We ran DFT (r2SCAN) on Sr2MgAl2 (Immm) and found that its DOS at EF is 0.56 per eV per atom. We ran DFT (r2SCAN) on CrPd9Sn2 (P4/mmm) and found that its B0 is 166 GPa. We ran r2SCAN+U on a MnSc2O4(1 1 1) slab (Fd-3m, cubic) (top layer half a layer of Sc, then Mn) and found that its sphere-integrated magnetisation of the outermost manganese atoms is 3.77 μB. We ran HSE06 + SOC on electrons in the conduction band of Sr2MgP2 (Cmc21, orthorhombic) and found that its maximum PF/τ at 300 K is 5.6 ×10¹⁰ W/(m K² s), its maximum PF/τ at 600 K is 17 ×10¹⁰ W/(m K² s) and its maximum PF/τ at 900 K is 33 ×10¹⁰ W/(m K² s). We ran DFT (r2SCAN) on Sr2SnO4 (Pbam) and found that its B/G is 2.02, its compressional wave velocity is 5.80 km/s, its speed of sound (transverse waves) is 3.16 km/s, its Debye velocity is 3.53 km/s, its θD is 428 K and its minimum lattice thermal conductivity is 1.1 W/(m K). We ran hybrid DFT (HSE06) on an Au substitutional on Pd in A15 V3Pd (site fraction 1/8) (remark: doubtful: it includes the strain energy of another functional's geometry) and found that its substitution energy E_sub is 0.6 eV. We ran DFT (PBEsol) on CsNaCdTe2 (I-4m2, tetragonal) and found that its wavenumber of the lowest-lying optical phonon at the Brillouin zone centre (negative if imaginary) is 44.26 cm-1. When the neutral S vacancy in orthorhombic K3SbS4 is calculated with DFT (r2SCAN), the ΔM_tot per vacancy is 0.00 μB. We ran DFT (r2SCAN) on Sr2Ca6IrAg (Fm-3m) and found that its principal component of the electric field gradient at the silver site is 0.00 ×10²¹ V/m². When interstitial F in TeOF2 (P21) (in the growth that favours it most) is calculated with r2SCAN+rVV10 with HSE06 band edges, the formation energy at the VBM for charge state -1 is 3.83 eV. When Ba2CdSbO6 (Fm-3m, cubic) is calculated with vdW-DF2, the V/N is 16 Å³ per atom. When PbGeAs2 (P-4m2) is calculated with hybrid DFT (HSE06), the calculated band gap Eg is 0.0 eV. We ran r2SCAN+rVV10 on amorphous Hf-Al-Ti-O (cation ratio Hf:Al:Ti = 77:12:11) (remark: a learned potential made the glass; this method failed its lab check; its conductivities tend to be low) and found that its diffuson thermal conductivity (Allen-Feldman) at 300 K is 0.851 W/(m K) and its thermal diffusivity at 300 K is 0.333 mm²/s. We ran DFT (r2SCAN) on Ni4Zn2AlGe (Pmmm, orthorhombic) and found that its magnetization M is 0.0 μB/atom. When Cd2Zn2SSe3 (Amm2, orthorhombic) is calculated with CAM-B3LYP, the wavenumber of the lowest-lying optical phonon at the Brillouin zone centre (negative if imaginary) is 45.27 cm-1. Experimentally, OsAs2 (Pnnm) has an optical gap of 0.9 eV (298 K, approximate, diffuse reflectance). When omeiite (OsAs2) (Pnnm, orthorhombic) is calculated with hybrid DFT (HSE06), the calculated band gap Eg is 1.3 eV. In the lab, Fe (Im-3m) shows a volume of 11.70 Å³/atom (8 K, diffraction). When hcp Fe (P63/mmc, hexagonal) is calculated with vdW-DF3-opt1, the V/N is 10 Å³ per atom. When ilmenite-type NaMnCl3 is calculated with r2SCAN+U, the B/G is 2.38, the compressional wave velocity is 4.32 km/s, the speed of sound (transverse waves) is 2.24 km/s, the Debye velocity is 2.51 km/s, the θD is 261 K and the minimum lattice thermal conductivity is 0.60 W/(m K). We ran DFT (PBEsol) on InBN2 (P-4m2, tetragonal) (at p = 4.5 GPa) and found that its wavenumber of the lowest-lying optical phonon at the Brillouin zone centre (negative if imaginary) is 245.3 cm-1. When Ti2Mo2C3 (C2/m, monoclinic) is calculated with DFT (r2SCAN), the Mo quadrupolar coupling constant CQ (absolute value) is 3.97 MHz and the Mo NQR frequency ν_NQR (highest line) is 1.19 MHz. When positive charge carriers (holes) in BaTaVO6 (P3, trigonal) is calculated with r2SCAN + SOC, the maximum PF/τ at 300 K is 14 ×10¹⁰ W/(m K² s), the maximum PF/τ at 600 K is 26 ×10¹⁰ W/(m K² s) and the maximum PF/τ at 900 K is 28 ×10¹⁰ W/(m K² s). We ran r2SCAN+U on CsPu2F8 (C2/m) and found that its 2p-projected electron count per F site in the occupied bands is 5.5 and its mean energy of the filled fluorine 2p states measured from the Fermi level is -5.10 eV. We ran LMBJ on CaZn3W4O16 (P2, monoclinic) and found that its CBM effective mass is 3.46 mₑ. When Rh5TlAl4 (P4/mmm, tetragonal) ([100], [001] shear strain component = +1.2%) is calculated with DFT (PBEsol), the calculated band gap Eg is 0.0 eV.